## Ca$_2$ZnRuO$_6$ [C2/m]
DFT-r2SCAN results
minimum Ru–O interatomic distance: 1.91 Å
minimum Zn–O interatomic distance: 2.04 Å
minimum Ca–O interatomic distance: 2.30 Å

## La2MnCuN [P4/mmm]
DFT-r2SCAN results
DOS at E$_F$: 0.75 per eV per atom

## Mg2BiO4 [I41/amd], neutral Bi vacancy, 28-atom cell, from the pure elements
DFT-r2SCAN results
defect formation energy: 7.39 eV

## AcCd2 [Imma]
DFT-r2SCAN results
ω$_{log}$: 6.8 meV
London magnetic penetration depth of the defect-free crystal from r2SCAN: 75 nm
r2SCAN superconducting coherence length in the clean limit: 153 nm
superconducting gap variation over the Fermi surface (r2SCAN): 34 %
λ⟨ω²⟩ (r2SCAN): 45 meV²

## LaMgRhSn$_2$ [P4/nmm]
DFT-r2SCAN results
formation energy per atom: -0.75 eV/atom

## Ba$_3$Ho$_4$O$_9$(0001) [R32], terminated by Ho over 3 O, from the bulk band edges
DFT-r2SCAN results
remark: 4f levels left out
surface EA: -1.62 eV

## Ba$_2$SrLaO$_4$ [C2/m]
DFT-PBEsol results
B$_0$: 94 GPa

## Ti$_5$Nb$_5$Si$_6$ [Amm2]
DFT-r2SCAN results
mean imaginary dielectric constant ε₂ due to interband transitions at wavelengths of 800 to 2500 nm: 37

## Pt$_2$Al [Cmc2$_1$], constrained to the Ni$_2$Al lattice
DFT-HSE06 results
theoretical band-gap energy: 0.00 eV

## CaPtSi$_2$ [Cmcm]
DFT-r2SCAN results
5d-projected electron count per Pt site in the occupied bands: 9.0
DOS-weighted average of E − E$_F$ over occupied Pt 5d states: -4.63 eV
3p-projected electron count per Si site in the occupied bands: 3.1
DOS-weighted average of E − E$_F$ over occupied Si 3p states: -3.75 eV

## NdPt3 [Pm-3m]
DFT-PBEsol results
volume per atom: 17.7 Å3/atom
experiment: volume = 16.72 Å³/atom (diffraction)

## BiInF$_6$ [R$\bar{3}$]
DFT-r2SCAN results
remark: without LO-TO splitting
ω$_{max}$(Γ): 553 cm^-1

## CaSnF$_6$(01$\bar{1}$2)/LaYO$_3$(110) interface
r2SCAN+rVV10 results
work per unit area to separate the interface into two free surfaces: 1.35 J/m^2
minimum distance across the interface d$_{min}$: 1.95 Å
interface dipole potential: 1.32 eV

## Sc$_2$HfZn$_3$ [P4/mmm]
DFT-r2SCAN results
rigidity modulus: 51.1 GPa
E: 130 GPa
Poisson ratio: 0.27
theoretical density: 7.08 g/cm³
bulk modulus B: 94.5 GPa
universal anisotropic index: 1.7

## Ta$_9$NbO$_{25}$ [I$\bar{4}$]
DFT-r2SCAN results
wavenumber of the most intense Raman band: 102 cm^-1
percentage of the total Raman spectral area in the strongest line: 15
absolute Raman efficiency of the dominant peak: 250 ×10⁻⁹ per cm per sr
differential Raman cross section per unit volume summed over all lines: 1700 ×10⁻⁹ per cm per sr
isotropic average of the electronic dielectric tensor: 4.66

## half-Heusler TiCoSb [F-43m]
RPBE results
formation energy per atom: -0.62 eV/atom